Measured properties

composition	cell volume (experimental)
HfSn (P213, Z = 4, diffraction)	175.1 Å³, or 21.88 Å³ per atom